Computed values

Calculations on SrTiGeO5 in C2/c with PBE yield a net magnetic moment μ of 0.00 μ_B/atom. With r²SCAN+rVV10, we obtain for hemimorphite (Zn4Si2O7(OH)2·H2O) a mass density of 3.52 g/cm^3, an energy relative to competing phases of 17 meV atom⁻¹ and a cohesive energy of 4.62 eV atom⁻¹. Measurements on it find a density of 3.482 g/cm³ (hemimorphite, 298 K, X-ray diffraction). With Slack's formula on r²SCAN's elastic constants, we obtain for BiScO4 in Cmmm a lattice thermal conductivity estimated with the Slack equation at 300 K of 13.4 W/m-K. With PET-OMAD-S (machine-learned potential), we obtain for face-centered cubic rhenium a bulk elastic modulus of 368 GPa. When Re (P63/mmc) is measured, the bulk modulus is 372 GPa (300 K). With PET-OMAD-S (machine-learned potential), we obtain for D022 NbPd3 a bulk elastic modulus of 209 GPa. With MS2, we obtain for face-centered cubic titanium a volume of 17.2 A^3/atom. In experiments on Ti (P63/mmc), the volume is 17.66 Å³/atom (diffraction). Calculations on baddeleyite-type NbON in P21/c with G0W0 with the Wannier-Mott model (from r²SCAN) (remark: estimated for the indirect exciton, with the direct one at 2.57 eV, and with the binding by the Wannier-Mott model) yield a calculated G0W0+BSE optical gap of 2.40 eV. Experiment gives NbON (P21/c) a band gap of 2.1 eV (film). With PET-OMat-S (machine-learned potential), we obtain for trigonal Hf2TiCN2 in #156 a volume of 11.3 A^3/atom.